C (space group R-3m), sheet, 2 layers; optB86b-vdW; energy of cleavage: 0.45 J/m2
β-BiI; HSE; theoretical E_gap: 1.10 eV; vs experiment: band gap 0.09 eV (ARPES)
NaMnAs (space group P4/nmm); r²SCAN; formation energy from the elements: -0.68 eV per atom
tetragonal Sr7Fe2O10 (space group I4/mmm); r²SCAN+U; crystallographic density Dx: 4.99 g cm⁻³; energy above the convex hull of competing phases: 27 meV/atom